Calculated properties

Within PET-OMAD-S (machine-learned potential), ordered NaI₀.₂₅Br₀.₇₅ (Pm3̄m, no. 221) is found to have a bulk modulus K of 20 GPa.
Within DFT-PBEsol, ScInN2 (P-4m2) (+1% biaxial strain in the (001) plane) is found to have a bulk modulus K of 137 GPa.
Within DFT (r2SCAN), B₂Pt₃ (R3̄c, no. 167) is found to have a bulk modulus K of 256 GPa.
ordered Cs₀.₅Li₀.₅HgBr₃ (P1, no. 1) was studied in r2SCAN+rVV10, where its bulk modulus K equals 15 GPa.
Within DFT-PBEsol, rock salt calcium sulphide (+1.5% biaxial strain in the (001) plane) is found to have a bulk modulus K of 56 GPa. When unstrained CaS (Fm-3m) is measured, the bulk modulus is 56.7 GPa (298 K, isothermal).
Within DFT-PBEsol, fcc hafnium metal is found to have a bulk modulus K of 110 GPa. When Hf (hcp, P63/mmc) is measured, the bulk modulus is 109 GPa.
IrNi₂Re₂ (Cmcm, no. 63) was studied in DFT (r2SCAN), where its bulk modulus K equals 332 GPa.
Pb₂Si (Fm3̄m, no. 225) was studied in DFT-PBEsol, where its bulk modulus K equals 47 GPa.
BrO₃Rb (R3m, no. 160) was studied in DFT-PBEsol, where its bulk modulus K equals 19 GPa.
Within DFT-PBEsol, rock-salt AgCl (Fm-3m) is found to have a bulk modulus K of 57 GPa. In the lab, AgCl (Fm-3m) shows a bulk modulus of 44.1 GPa (298 K, adiabatic).
Within PET-MAD-S 1.6 (machine-learned potential), Ag₂AuIn (P3̄m1, no. 164) is found to have a bulk modulus K of 83 GPa.
Within DFT-PBEsol, InNaSe₂ (R3̄m, no. 166) (at 1 GPa) is found to have a bulk modulus K of 47 GPa.
sodium iodide (Fm3̄m, no. 225) was studied in PET-OMAD-S (machine-learned potential), where its bulk modulus K equals 15 GPa. Measurements on it find a bulk modulus of 15.1 GPa (rocksalt, 293 K).
Within PET-OMAD-S (machine-learned potential), CsBi (P4/mmm) is found to have a bulk modulus K of 22 GPa.
Within DFT (r2SCAN), AlLi₂O₄Tl (I4̄2m, no. 121) is found to have a bulk modulus K of 87 GPa.
Within rev-vdW-DF2, boron nitride (Fmm2, no. 42) (+3% biaxial strain in the (010) plane) is found to have a bulk modulus K of 103 GPa. Experiment gives unstrained BN (cubic, F-43m) a bulk modulus of 400 GPa.
N₃Sc₄Se (Pm3̄m, no. 221) was studied in DFT-PBE, where its bulk modulus K equals 149 GPa.
Within DFT (r2SCAN), CaInGa (P63/mmc) (no spin) is found to have a bulk modulus K of 40 GPa.
FeNiSi (Pnma, no. 62) was studied in DFT (r2SCAN), where its bulk modulus K equals 173 GPa.
Within DFT (LDA), beta-nickel monoaluminide is found to have a bulk modulus K of 180 GPa. In experiments on it, the bulk modulus is 158 GPa.
rock salt lanthanum monophosphide (Fm3̄m, no. 225) (at 8 GPa) was studied in PET-OMAD-S (machine-learned potential), where its bulk modulus K equals 93 GPa. Measurements on LaP (Fm-3m) at ambient pressure find a bulk modulus of 67 GPa.
Within r2SCAN+rVV10, alpha-O₄Sr₂V is found to have a bulk modulus K of 153 GPa. Experiment gives it a bulk modulus of 135 GPa (powder, Vinet fit).
Within r2SCAN+rVV10, Li2PbS3 (Cmc21) is found to have a bulk modulus K of 33 GPa.
Within DFT (r2SCAN), B1 caesium bromide is found to have a bulk modulus K of 12 GPa. Experimentally, CsBr (Pm-3m) has a bulk modulus of 16.7 GPa.